Ti₄MoGeB₂ [I4/mcm] was studied in r²SCAN, where its net magnetization equals 0.00 μ_B/atom.
Within r2SCAN+D4, CdB₂₁N₂₁ [P3] is found to have a net magnetization of 0.00 μ_B/atom.
Within rev-vdW-DF2, Na₂PtTe [Cmcm] is found to have a net magnetization of 0.00 μ_B/atom.
Ag₇ZrF₁₅ [Cm] was studied in HSE06, where its net magnetization equals 0.00 μ_B/atom.
Pt2Si [I4/mmm] was studied in r²SCAN, where its net magnetization equals 0.00 μ_B/atom.
Within r2SCAN+rVV10, BaGaSi [P63/mmc] is found to have a net magnetization of 0.00 μ_B/atom.
Within r²SCAN, YMgNi [P-62m] is found to have a net magnetization of 0.00 μ_B/atom.
In experiments on Fe0.25Co0.25Ni0.25Pt0.25 (alloy, Fm-3m), the saturation moment per atom is 1.464 μB (magnetization isotherm at 50 K). FeCoPtNi [Pmmm] was studied in TPSS, where its net magnetization equals 1.42 μ_B/atom.
CsMnF₃ [R-3m] was studied in r²SCAN, where its net magnetization equals 0.00 μ_B/atom.
Within r2SCAN+rVV10, PbAlF₅ [P4/nmm] is found to have a net magnetization of 0.00 μ_B/atom.
Within r2SCAN+rVV10, SrLa2Pb2As4 [P-3m1] is found to have a net magnetization of 0.00 μ_B/atom.
Na₂Sb(AsF₆)F₆ [P-3] was studied in r²SCAN, where its net magnetization equals 0.00 μ_B/atom.
Within r2SCAN+rVV10, CsCr₂NS₂ [Pmm2] is found to have a net magnetization of 0.00 μ_B/atom.
GaZrS₂ [P6₃/mmc] was studied in r²SCAN, where its net magnetization equals 0.00 μ_B/atom.
Within r²SCAN, PtAu₄ [I4/m] is found to have a net magnetization of 0.00 μ_B/atom.
Tc₂RuPd [P6₃/mmc] was studied in r²SCAN, where its net magnetization equals 0.00 μ_B/atom.